We ran DFT (PBEsol) on body-centered cubic W and found that its orientation-averaged linear thermal expansion coefficient αL(300 K) is 4.399 ×10⁻⁶ K⁻¹, its overall Grueneisen parameter (T = 300 K) is 1.700, its constant-pressure heat capacity at 300 K is 24.18 J/(mol K) and its 298.15 K entropy is 32.95 J/(mol K). When it is measured, the linear thermal expansion coefficient is 4.3 10⁻⁶/K, the Grüneisen parameter is 1.65 (298 K, ultrasonic bulk modulus with handbook expansion and heat capacity), the heat capacity is 24.27 J/(mol K) (295 K) and the standard entropy is 33.5 J/(mol K) (bcc, 298 K). We ran PET-MAD, quasi-harmonic to first order, at constant pressure (on a structure that the potential relaxed and DFT didn't) on AcOsPO (P4/nmm) and found that its heat capacity at constant pressure at 300 K by a learned potential is 89.2 J/(mol K). When CdMgS2 (P3m1) is calculated with PET-OMAD-S (machine-learned potential), the lowest zone-center optical phonon frequency (negative if imaginary) is 58.16 1/cm, the orientation-averaged linear thermal expansion coefficient αL(300 K) is 5.083 ×10⁻⁶ K⁻¹, the linear thermal expansivity normal to the c-axis at 300 K is 6.772 ×10⁻⁶ K⁻¹, the linear thermal expansion coefficient parallel to the c axis at 300 K is 1.706 ×10⁻⁶ K⁻¹, the overall Grueneisen parameter (T = 300 K) is 0.549 and the constant-pressure heat capacity at 300 K is 90.76 J/(mol K). When 12R-AlCs2F6Na is calculated with PBEsol, quasi-harmonic to first order, at constant pressure, the Cp at 300 K (PBEsol) is 228 J/(mol K). When Be2GdH2Ir (R-3m) (element: H) is calculated with a learned potential, harmonic, on a structure that the potential relaxed and DFT didn't, the upper-to-lower edge frequency ratio of the lowest phonon band gap (machine-learning potential, 1 if no gap) is 2.37, the ZPE (MLIP) is 99.7 meV/atom, the vibrational contribution to the entropy at T = 298 K (ML potential) is 112.2 J/(mol K), the H phonon band center (MLIP) is 1049 1/cm and the 1D u_rms (H, 298 K, ML potential) is 0.148 angstrom. When MgSe (Cmc21) is calculated with DFT (PBEsol), the orientation-averaged linear thermal expansion coefficient αL(300 K) is 3.784 ×10⁻⁶ K⁻¹, the overall Grueneisen parameter (T = 300 K) is 0.373, the constant-pressure heat capacity at 300 K is 46.06 J/(mol K) and the 298.15 K entropy is 66.94 J/(mol K). As measured, MgSe (rock salt, Fm-3m) has a heat capacity of 47.98 J/(mol K) (298 K) and a standard entropy of 62.76 J/(mol K) (298 K). When BaMg2Sb2 (C2/m) is calculated with DFT (PBEsol), the orientation-averaged linear thermal expansion coefficient αL(300 K) is 13.03 ×10⁻⁶ K⁻¹, the overall Grueneisen parameter (T = 300 K) is 1.235, the constant-pressure heat capacity at 300 K is 121.05 J/(mol K) and the 298.15 K entropy is 195.85 J/(mol K). We ran DFT (PBEsol) on rock-salt FNa (Fm-3m) and found that its orientation-averaged linear thermal expansion coefficient αL(300 K) is 32.01 ×10⁻⁶ K⁻¹, its overall Grueneisen parameter (T = 300 K) is 1.565, its constant-pressure heat capacity at 300 K is 47.28 J/(mol K) and its 298.15 K entropy is 51.58 J/(mol K). In the lab, it shows a linear thermal expansion coefficient of 32.2 10⁻⁶/K (powder, 303 K, X-ray diffraction), a Grüneisen parameter of 1.51 (298 K), a heat capacity of 46.85 J/(mol K) (298 K) and a standard entropy of 51.1 J/(mol K) (298.15 K, evaluated compilation). When CuKS (Pnma) is calculated with PBEsol, harmonic, at constant volume, the isochoric heat capacity at T = 298 K from harmonic lattice dynamics (DFT-PBEsol) is 69.9 J/(mol K). We ran a learned potential, harmonic, on a structure that the potential relaxed and DFT didn't on NaSe2Ta (P63/mmc) (element: Ta) and found that its upper-to-lower edge frequency ratio of the lowest phonon band gap (machine-learning potential, 1 if no gap) is 1, its ZPE (MLIP) is 32.9 meV/atom, its vibrational contribution to the entropy at T = 298 K (ML potential) is 126.0 J/(mol K), its Ta phonon band center (MLIP) is 152 1/cm and its 1D u_rms (Ta, 298 K, ML potential) is 0.064 angstrom. When MoPZr (P-62m) is calculated with PET-OMAD, quasi-harmonic to first order, at constant pressure (on a structure that the potential relaxed and DFT didn't), the heat capacity at constant pressure at 300 K by a learned potential is 67.8 J/(mol K). When ScSiTe3 (P-31m) (temperature: 300) is calculated with self-consistent phonons (a learned potential corrected by r2SCAN+rVV10, on DFT's structure as the potential relaxed it when warm), the lowest static phonon frequency in the supercell at 300 K (SCPH, r2SCAN-corrected potential) is 6 1/cm, the static ω of the softest cell-doubling phonon (T = 300 K, SCPH, r²SCAN-corrected ML potential) is 6 1/cm, the lowest static optical phonon frequency at Γ (SCPH, r²SCAN-corrected potential, 300 K) is 58 1/cm, the anharmonicity score σ^A at 300 K from SCPH using an r2SCAN+rVV10-corrected MLIP is 0.19, the SCPH phonon free energy at 300 K using a machine-learned potential corrected to r2SCAN is -33.3 meV/atom and the lattice vibrational entropy at T = 300 K (SCPH, ML force field corrected to r2SCAN) is 188.0 J/(mol K). When ZnInGaSe4 (I-4) is calculated with PET-OMAD-S (machine-learned potential), the orientation-averaged linear thermal expansion coefficient αL(300 K) is 16.82 ×10⁻⁶ K⁻¹, the overall Grueneisen parameter (T = 300 K) is 1.181, the constant-pressure heat capacity at 300 K is 169.33 J/(mol K) and the 298.15 K entropy is 266.98 J/(mol K). When cubic Cl2Sr is calculated with DFT (LDA), the lowest zone-center optical phonon frequency (negative if imaginary) is 155.7 1/cm, the orientation-averaged linear thermal expansion coefficient αL(300 K) is 19.57 ×10⁻⁶ K⁻¹, the overall Grueneisen parameter (T = 300 K) is 1.728, the constant-pressure heat capacity at 300 K is 73.80 J/(mol K) and the 298.15 K entropy is 109.41 J/(mol K). Measurements on it find a linear thermal expansion coefficient of 20.8 10⁻⁶/K (273 K, constant term of fitted polynomial, slightly extrapolated to 0 °C, X-ray diffraction), a heat capacity of 79.08 J/(mol K) (298.15 K) and a standard entropy of 27.45 cal/(mol K) (CaF2 type, 298 K). When C4HfNb3 (Pm-3m) is calculated with PET-OMAD-S (machine-learned potential), the orientation-averaged linear thermal expansion coefficient αL(300 K) is 6.567 ×10⁻⁶ K⁻¹, the overall Grueneisen parameter (T = 300 K) is 1.890, the constant-pressure heat capacity at 300 K is 151.44 J/(mol K) and the 298.15 K entropy is 152.88 J/(mol K). We ran DFT (PBE) on rock-salt ClK (Fm-3m) and found that its orientation-averaged linear thermal expansion coefficient αL(300 K) is 40.62 ×10⁻⁶ K⁻¹, its overall Grueneisen parameter (T = 300 K) is 1.615, its constant-pressure heat capacity at 300 K is 51.58 J/(mol K) and its 298.15 K entropy is 85.50 J/(mol K). In experiments on it, the linear thermal expansion coefficient is 36 10⁻⁶/K (293 to 333 K), the Grüneisen parameter is 1.6 (298 K, thermal expansion), the heat capacity is 12.31 cal/(mol K) (298 K) and the standard entropy is 82.6 J/(mol K) (298.15 K, evaluated compilation).